Formation energy, by material and method

CdI2-type MnI2: lab: -58 kcal/mol, or -0.838 eV/atom (formation enthalpy, 298 K); -59.3 kcal/mol, or -0.857 eV/atom (formation enthalpy, 298 K); -248 kJ/mol, or -0.8568 eV/atom (formation enthalpy, 298 K); -243 kJ/mol, or -0.84 eV/atom (formation enthalpy, 298 K) | calculated: HSE06 -0.948 eV/atom; LDA -0.165 eV/atom; r²SCAN -0.831 eV/atom; PBE -0.438 eV/atom; PBE0 -0.962 eV/atom
FeI2 (P-3m1): lab: -113 kJ/mol, or -0.3904 eV/atom (formation enthalpy, 298 K); -104.6 kJ/mol, or -0.3614 eV/atom (formation enthalpy, C6, 298 K) | calculated: r²SCAN -0.325 eV/atom; LDA 0.042 eV/atom; PBEsol -0.039 eV/atom; HSE06 -0.643 eV/atom; PBE -0.095 eV/atom
La3Ni (Pnma): lab: -52.1 kJ/mol, or -0.135 eV/atom (formation enthalpy) | calculated: HSE06 -0.178 eV/atom; r²SCAN -0.167 eV/atom; PBE -0.188 eV/atom; LAK -0.091 eV/atom; LDA -0.165 eV/atom
AlCl3·6H2O (R-3c): lab: -2691.6 kJ/mol for AlCl3(H2O)6, or -1.268 eV/atom (formation enthalpy, hexagonal, 298 K); -2683 kJ/mol for AlCl3(H2O)6, or -1.264 eV/atom (formation enthalpy, chloraluminite, 298 K); -643.7 kcal/mol for AlCl3(H2O)6, or -1.269 eV/atom (formation enthalpy, 298 K); -2680 kJ/mol for AlCl3(H2O)6, or -1.2626 eV/atom (formation enthalpy, 298 K) | calculated: r2SCAN+rVV10 -1.316 eV/atom
L21 Ni2TiSn: lab: -187 kJ/mol, or -0.485 eV/atom (formation enthalpy, 298 K, direct reaction calorimetry) | calculated: LDA -0.511 eV/atom; r²SCAN -0.428 eV/atom; PBEsol -0.478 eV/atom; HSE06 -0.516 eV/atom; PBE -0.43 eV/atom
monoclinic WO3 (P21/c): lab: -840 kJ/mol, or -2.18 eV/atom (formation enthalpy, yellow, 298 K); -201.45 kcal/mol, or -2.1839 eV/atom (formation enthalpy, 298 K, yellow form); -842.9 kJ/mol, or -2.184 eV/atom (formation enthalpy) | calculated: PBE0 -2.13 eV/atom; r²SCAN -2.313 eV/atom; LDA -2.463 eV/atom; HSE06 -2.124 eV/atom; PBE -2.168 eV/atom
rutile TiO2 (P42/mnm): lab: -945 kJ/mol, or -3.26 eV/atom (formation enthalpy, rutile, 298.15 K); -218 kcal/mol, or -3.151 eV/atom (formation enthalpy, rutile, 298 K); -912.7 kJ/mol, or -3.153 eV/atom (formation enthalpy, rutile, 298 K); -912 kJ/mol, or -3.15 eV/atom (formation enthalpy, rutile, 298 K) | calculated: LDA -3.398 eV/atom; vdW-DF2 -3.358 eV/atom; HSE06 -3.18 eV/atom; PBEsol -3.136 eV/atom; PBE -3.017 eV/atom
rock-salt LaSe: lab: -405 kJ/mol, or -2.099 eV/atom (formation enthalpy, cubic, 298 K); -398.5 kJ/mol, or -2.0651 eV/atom (formation enthalpy, 298 K); -398.5 kJ/mol, or -2.065 eV/atom (formation enthalpy, 298.15 K, derived from measured atomisation enthalpy, Knudsen effusion mass spectrometry) | calculated: LDA -2.053 eV/atom; HSE06 -2.209 eV/atom; r²SCAN -2.256 eV/atom; PBE -1.992 eV/atom; PET-OMat (a learned potential that was trained on PBE), at its own relaxed structure and not DFT's -1.991 eV/atom